As measured, Kr (solid, Fm-3m) has a band gap of 11.7 eV (from Wannier series limit, n=2 and 3 lines, optical exciton series). We ran vdW-DF3-opt1 on Kr [Im-3m] and found that its calculated lowest direct band-gap energy E_dir is 7.039 eV.
When Tl₃Pb₂NpTe₆ [C2/m] is calculated with r2SCAN+rVV10, the magnetic moment per atom is 0.25 μB/atom.
When Y5Pt3 [C2/c] is calculated with r2SCAN meta-GGA, the particle elongation (Gibbs–Wulff construction) is 1.01, the flatness of the equilibrium crystal shape is 1.169, the area fraction of the dominant facet family in the Wulff shape is 16 %, the Wulff-shape surface energy Σγ_hkl A_hkl/ΣA_hkl is 1.10 J/m^2, the energy of formation of a 5 nm nanocrystal is -0.847 eV per atom and the Wulff crystal sphericity is 0.96.
When Ca₂Cu₄Ga₃Ge [P-4m2] is calculated with r2SCAN meta-GGA, the electronic DOS at the Fermi energy is 0.36 per eV per atom.
We ran PBEsol+SOC on HfRh₂Cu [P4/mmm] and found that its calculated band gap is 0.00 eV.
When Co2Sb3Te [Pm] is calculated with r2SCAN meta-GGA, the unscreened plasma energy of the conduction electrons is 2.90 eV, the lowest principal unscreened plasma frequency is 2.04 eV, the lowest bulk plasmon energy is 18.15 eV, the solar absorptance αs (opaque) is 49 %, the fraction of daylight transmitted by a 10-nm-thick film is 17 % and the spectral extent of optical hyperbolicity is 0.00 eV.
We ran RPA+ on HSE06's orbitals on a neutral F vacancy (on the site with bonds of Y 2.29, Y 2.30, Y 2.30 Å) in YF3 (orthorhombic, charge 0, unpaired electrons: 1) (remark: not checked against measurements) and found that its defect formation energy (DFE) w.r.t. one half of a free F₂ molecule is 7.02 eV.
As measured, LuPd3 (Pm-3m) has a = 4.029 Å (diffraction). When LuPd₃ [Pm-3m] is calculated with MS2, the lattice parameter a is 4.029 angstrom.
We ran HSE06 hybrid DFT on SrCaPdGa [Amm2] (remark: doubtful: it includes the strain energy of another functional's geometry) and found that its E_f is -0.59 eV per atom.
When BaSr₂GeO [P4/mmm] is calculated with r2SCAN+rVV10, the 5d-projected local density of states at the Fermi level per eV per barium atom is 0.013, the 4d-projected local density of states at the Fermi level per eV per strontium atom is 0.015, the 4s-projected local density of states at the Fermi level per eV per germanium atom is 0.001, the 4p-projected local density of states at the Fermi level per eV per germanium atom is 0.024 and the 2p-projected local density of states at the Fermi level per eV per oxygen atom is 0.00.
When SrRh₂Ga₂B [P4/mmm] is calculated with r2SCAN meta-GGA, the Im ε_inter at ħω = 3 eV is 12 and the Im ε_inter at ħω = 5 eV is 6.7.
We ran r2SCAN+U on LaMnO₄ [I4₁/amd] and found that its Bader volume averaged over La sites is 17.8 Å³, its Bader volume averaged over Mn sites is 7.8 Å³ and its Bader volume averaged over O sites is 16.0 Å³.
When YBi₂SbO₈ [Cmmm] is calculated with r2SCAN meta-GGA, the ρ × λ (worst axis) is 201 ×10⁻¹⁶ Ω m².
We ran r2SCAN+rVV10 on La₈SiBi₅ [I-4] and found that its saturation magnetic polarisation Js is 0.10 T and its spin polarization of the density of states at the Fermi level is 4 %.
When a F substitutional on O in Ba₃SrZn₂W₂O₁₂ [R3m] (on the 9b lattice site at 0.17, 0.83, 0.58) is calculated with DD-RSH-CAM (remark: further charges may be stable), the (0/+1) donor level above the valence band is 4.52 eV and the (0/+1) donor level below the conduction band is 1.04 eV.
We ran HSE06 hybrid DFT on a defect pair of a Si substitutional on Zr and F at an interstitial site in m-ZrO₂ (remark: the host may rearrange around Si_Zr–F_i(0); Si_Zr–F_i can rearrange into a lower defect; the host may rearrange around F_i(0); F_i can rearrange into a lower defect) and found that its binding energy Eb (positive if bound) for neutral defects is 0.78 eV.
When Pt₂NbAl [P4/mmm] is calculated with r2SCAN meta-GGA, the shear modulus of elasticity is 79.6 GPa, the Young modulus is 214 GPa, the Poisson ratio is 0.34, the crystal density is 13.9 g/cm3, the bulk modulus (K) is 227 GPa and the universal anisotropy index A^U is 1.2.
We ran r2SCAN+SOC on Tl₂PbNb₂O₇ [C2/m] and found that its spin splitting of the valence band is 0.00 meV, its linear-in-k valence-band spin-splitting parameter is 0.00 eV Å, its magnitude of the conduction-band spin splitting is 0.00 meV and its CB spin-splitting coefficient α is 0.00 eV Å.
We ran r2SCAN meta-GGA on AuZn₃ [Pmmn] and found that its ρ × λ (worst axis) is 10.8 ×10⁻¹⁶ Ω m².
When a defect pair of a N substitutional on P and a Ga vacancy defect in 3C-GaP is calculated with r2SCAN meta-GGA (remark: N_P–v_Ga can rearrange into a lower defect; v_Ga can rearrange into a lower defect), the binding energy Eb (positive if bound) for N_{P}⁰ + Vac_{Ga}⁰ -> (N_{P}–Vac_{Ga})⁰ is 0.17 eV, the binding energy Eb (positive if bound) for N_{P}⁰ + Vac_{Ga}⁻¹ -> (N_{P}–Vac_{Ga})⁻¹ is 0.43 eV, the binding energy Eb (positive if bound) for N_{P}⁰ + Vac_{Ga}⁻² -> (N_{P}–Vac_{Ga})⁻² is 0.46 eV and the binding energy Eb (positive if bound) for N_{P}⁰ + Vac_{Ga}⁻³ -> (N_{P}–Vac_{Ga})⁻³ is 0.51 eV.
We ran r2SCAN meta-GGA on NaBeAs [P6₃/mmc] and found that its specific heat capacity at constant volume cV (T = 298 K) is 0.593 J g⁻¹ K⁻¹.
When Ge4TeSe3 [Pmn21] is calculated with r2SCAN+rVV10 shifted to the HSE06 gap, the na(589 nm) is 5.35, the refractive index nb at 589 nm is 4.44 and the c-axis refractive index at 589 nm is 5.54.
We ran r2SCAN+rVV10 on RaMg₂As₂ [P-3m1] and found that its hull distance is 0.0 meV per atom, its cohesive energy (E_coh) is 3.37 eV per atom, its crystal density is 5.06 g/cm3 and its DFT+SOC formation energy is -1.084 eV per atom.
When an Ag-on-In antisite in AgIn₂PSe₂ [I-4m2] is calculated with HSE06 hybrid DFT, the (-2/-1) double acceptor level above the valence band is 0.69 eV and the (-2/-1) double acceptor level below the conduction band is 0.16 eV.